Crystal	Symmetry	System	Functional	Result	experiment
HfZnAl2	P4/mmm	-	r²SCAN, harmonic, at constant volume	constant-volume heat capacity at 298 K (r2SCAN, harmonic approximation) 90.8 J/(mol K)	-
ZnTe	F-43m	-	PET-OMAD-S (machine-learned potential)	coefficient of linear expansion at room temperature averaged over the three principal axes 8.543 ppm/°C; mode-averaged Grüneisen parameter at room temperature 0.883; heat capacity C_p at room temperature 48.36 J/(mol K); entropy at 298.15 K 81.58 J/(mol K)	linear thermal expansion coefficient = 8.4 10⁻⁶/K (zincblende, 300 K), Grüneisen parameter = 0.07 (zincblende, low-temperature limit, from thermal expansion), heat capacity = 49.52 J/(mol K) (298.15 K, adiabatic calorimetry), standard entropy = 82.12 J/(mol K) (298 K, from fit to measured heat capacities, calorimetry)
GaAlSb2	P-4m2	-	PET-OMAD-S (machine-learned potential)	lowest optical-branch frequency at the BZ center (negative for an imaginary mode) 59.84 1/cm; coefficient of linear expansion at room temperature averaged over the three principal axes 5.757 ppm/°C; mode-averaged Grüneisen parameter at room temperature 0.621; heat capacity C_p at room temperature 93.48 J/(mol K); entropy at 298.15 K 144.40 J/(mol K)	-
PbBrCl	F-43m, No. 216	temperature: 300	PET-OMAD, anharmonic (SCPH), at 300 K (on a structure that the potential relaxed and DFT didn't)	V(300 K) from SCPH with an ML potential 30.82 A^3/atom; vibrational entropy at 300 K by SCPH in a learned potential 148.8 J/(mol K)	-